r2SCAN+rVV10 run on Ca4AsNTe (Cmcm, orthorhombic) finished: cell volume per atom = 24.3 Å^3/atom
r2SCAN+rVV10 run on Au2HfS3 (C2/m) finished: cell volume per atom = 22.8 Å^3/atom
r²SCAN run on PdSbO4 (Pnc2, orthorhombic) finished: cell volume per atom = 11.4 Å^3/atom
r2SCAN0 run on InCdAsS (R3m, rhombohedral) finished: cell volume per atom = 26.6 Å^3/atom
r²SCAN run on potassium cadmium hydride K3CdH5 (I4/mcm, tetragonal) finished: cell volume per atom = 18.7 Å^3/atom
GFN1-xTB (tight binding) run on Ga4NAs2P (R3m, rhombohedral) finished: cell volume per atom = 20.8 Å^3/atom
r²SCAN run on V-Fe-Ir compound VFeIr2 (P4/mmm, tetragonal) finished: cell volume per atom = 13.4 Å^3/atom
r2SCAN+rVV10 run on In4Te2S (Pnnm) finished: cell volume per atom = 30.2 Å^3/atom
r²SCAN run on Zr-Ir compound Zr3Ir2 (P-3m1, trigonal) finished: cell volume per atom = 20.5 Å^3/atom
r2SCAN+U run on gallium plutonium fluoride GaPuF6 (Fm-3m, cubic) finished: cell volume per atom = 18.3 Å^3/atom
r²SCAN run on rhodium tin sulfide Rh2Sn3S3 (R-3, rhombohedral) finished: cell volume per atom = 20.9 Å^3/atom
r²SCAN run on TiV2AuN (P4/mmm) finished: cell volume per atom = 13.2 Å^3/atom
PET-MAD-S 1.6 (machine-learned potential) run on hafnium tantalum niobium boride HfTaNb4B8 (C2/m, monoclinic), +1.5% biaxial strain in the (001) plane finished: cell volume per atom = 10.9 Å^3/atom
PET-OMat-S (machine-learned potential) run on L21 InAu2Lu finished: cell volume per atom = 20.5 Å^3/atom; vs experiment: volume = 19.84 Å³/atom (diffraction)
r²SCAN run on Li4Ba2SrCaP4 (C2/m), -0.75% uniaxial strain along [100] finished: cell volume per atom = 22.9 Å^3/atom
rVV10 run on ottemannite Sn2S3 (Pnma), -1% biaxial strain in the (001) plane finished: cell volume per atom = 24.3 Å^3/atom; vs experiment: unstrained Sn2S3 (Pnma): volume = 23.28 Å³/atom (diffraction)